Compound, Space group, System, expt., Method, Result
botallackite (Cu₂O₃H₃Cl), -, -, Néel temperature = 7.2 K, r2SCAN+U+rVV10, antiferromagnetic transition temperature 14 K; mean-field ordering temperature 27 K; θCW -3.9 K; bandwidth of the spin-wave dispersion 22 meV; speed of the fastest magnons 2.1 km/s; lowest magnon velocity 1.0 km/s
β-PbO₂, "P4₂/mnm, tetragonal", -, optical gap = 1.7 eV (β), rSCAN, calculated E_gap 0.00 eV
LaNi3PdGa, P2/m, -, -, DFT (r2SCAN), La 5d partial density of states at the Fermi level per eV per La atom 0.34; La 4f partial density of states at the Fermi level per eV per La atom 0.039; Ni 3d partial density of states at the Fermi level per eV per Ni atom 0.40; Pd 4d partial density of states at the Fermi level per eV per Pd atom 0.12; Ga 4s partial density of states at the Fermi level per eV per Ga atom 0.036; Ga 4p partial density of states at the Fermi level per eV per Ga atom 0.29
NiAs-type TiS, -, (21-30) surface plane, -, DFT-PBEsol, workfunction 3.87 eV
Co₄MnTi, "F-43m, cubic", -, -, DFT (r2SCAN), formation energy from the elements -0.21 eV atom⁻¹
Sc4CoAl, F-43m, -, -, DFT (r2SCAN), formation energy from the elements -0.28 eV atom⁻¹
TaTi₆C₇, "R-3, rhombohedral", -, -, DFT (r2SCAN), formation energy from the elements -0.98 eV atom⁻¹
SnZn₂SiN₄, "Pmn2₁, orthorhombic", -, -, r2SCAN+rVV10, mean atomic volume 11.7 Å³/atom